{"formula": "SnB2TiO6", "sg": "R-3", "case": "ε_biax = +0.8% in the (11-20) plane", "xc": "r²SCAN", "lowest optical phonon at the zone centre (negative if imaginary) [cm⁻¹]": -95.48, "mean electronic relative permittivity": 5.267, "long-wavelength refractive index (mean over directions)": 2.295}
{"formula": "Zn5S4Se", "sg": "Cm", "xc": "GGA-PBEsol", "lowest optical phonon at the zone centre (negative if imaginary) [cm⁻¹]": 66.58}
{"formula": "Zn6Cu2Ag2LuLa", "sg": "Imm2", "case": "ε_biax = +0.8% in the (010) plane", "xc": "GGA-PBEsol", "lowest optical phonon at the zone centre (negative if imaginary) [cm⁻¹]": 52.65}
{"formula": "Sr3GeO5", "sg": "P-43m", "xc": "GGA-PBEsol", "lowest optical phonon at the zone centre (negative if imaginary) [cm⁻¹]": 93.19, "mean lattice thermal conductivity at 300 K [W/(m K)]": 3.376, "mean lattice thermal conductivity at 300 K with a single isotope of each element [W/(m K)]": 3.383}
{"formula": "AuTa4", "sg": "Fmmm", "case": "ε_biax = -3% in the (010) plane", "xc": "EAM (force field)", "remark": "doubtful: it relaxed to a cell whose proportions differ from the given one's by over 8%", "lowest optical phonon at the zone centre (negative if imaginary) [cm⁻¹]": 21.28}
{"formula": "SrPtP2", "sg": "P2/m", "case": "on the lattice of SrPtAs2", "xc": "HISS", "lowest optical phonon at the zone centre (negative if imaginary) [cm⁻¹]": 78.18}
{"formula": "Al4S4TeSe", "sg": "Imm2", "xc": "GGA-PBEsol", "lowest optical phonon at the zone centre (negative if imaginary) [cm⁻¹]": 54.94, "mean electronic relative permittivity": 5.398, "long-wavelength refractive index (mean over directions)": 2.323}
{"formula": "calcium subnitride", "sg": "R-3m", "xc": "rVV10", "lowest optical phonon at the zone centre (negative if imaginary) [cm⁻¹]": 166.8}
{"formula": "ScHg2AgSe4", "sg": "I-42m", "case": "with the lattice vectors of AgHg2AlSe4", "xc": "DFT-LDA", "lowest optical phonon at the zone centre (negative if imaginary) [cm⁻¹]": -27.93}
{"formula": "LaYCuZn", "sg": "F-43m", "xc": "GGA-PBEsol", "lowest optical phonon at the zone centre (negative if imaginary) [cm⁻¹]": 70.83}
{"formula": "Ag3Pt", "sg": "Pm-3m", "case": "uniaxially strained by +2% along [001], zero transverse strain", "xc": "WC", "lowest optical phonon at the zone centre (negative if imaginary) [cm⁻¹]": 112.2}
{"formula": "Zr3Nb3N4", "sg": "R32", "xc": "HSE", "lowest optical phonon at the zone centre (negative if imaginary) [cm⁻¹]": 160.4}
{"formula": "AlGa2P3", "sg": "P3m1", "case": "with the lattice vectors of Ga2AlAs3", "xc": "r²SCAN", "lowest optical phonon at the zone centre (negative if imaginary) [cm⁻¹]": 53.70}
{"formula": "RuGa2", "sg": "Fddd", "case": "-1% biaxial strain in the (100) plane", "xc": "GGA-PBEsol", "lowest optical phonon at the zone centre (negative if imaginary) [cm⁻¹]": 74.09, "mean lattice thermal conductivity at 300 K [W/(m K)]": 8.924, "mean lattice thermal conductivity at 300 K with a single isotope of each element [W/(m K)]": 9.194, "lab value": "unstrained RuGa2 (Fddd): thermal conductivity 7 W/(m K) (polycrystal, 95% dense, 295 K, laser flash)"}
{"formula": "C6H12N4O8Si", "sg": "P-1", "xc": "rVV10", "lowest optical phonon at the zone centre (negative if imaginary) [cm⁻¹]": 32.06}
{"formula": "MoTiGeC3", "sg": "P3m1", "case": "ε_biax = -1.6% in the (0001) plane", "xc": "r²SCAN", "lowest optical phonon at the zone centre (negative if imaginary) [cm⁻¹]": 62.30}
{"formula": "In4TeSe2S", "sg": "Pm", "xc": "MACE-MPA-0+D3(BJ) (machine-learned potential)", "lowest optical phonon at the zone centre (negative if imaginary) [cm⁻¹]": 39.64}
{"formula": "Mg6TiO8", "sg": "Fm-3m", "case": "+2% uniaxial strain along [001]", "xc": "r²SCAN", "lowest optical phonon at the zone centre (negative if imaginary) [cm⁻¹]": 182.5}
{"formula": "V3Co2Ir", "sg": "C2/m", "xc": "PET-OMat-S (machine-learned potential)", "lowest optical phonon at the zone centre (negative if imaginary) [cm⁻¹]": 94.10}
{"formula": "BiY2O2", "sg": "I4/mmm", "case": "[100] axis strained uniaxially by +3%", "xc": "HSE", "lowest optical phonon at the zone centre (negative if imaginary) [cm⁻¹]": 56.05}
{"formula": "Ni2LuLa2", "sg": "Cmmm", "xc": "r²SCAN", "lowest optical phonon at the zone centre (negative if imaginary) [cm⁻¹]": 68.47, "electron-phonon coupling constant λ": 0.580, "electrons' mean free path at 300 K [nm]": 3.057}
{"formula": "CaBa2B2Te2Se4", "sg": "P-1", "xc": "SevenNet-0+D3(BJ) (machine-learned potential)", "lowest optical phonon at the zone centre (negative if imaginary) [cm⁻¹]": 32.32}
{"formula": "ZrHf2S2Se4", "sg": "C2", "xc": "rVV10", "lowest optical phonon at the zone centre (negative if imaginary) [cm⁻¹]": 51.57}
{"formula": "pyrochlore scandium pyrosilicate", "xc": "r²SCAN", "lowest optical phonon at the zone centre (negative if imaginary) [cm⁻¹]": 37.81}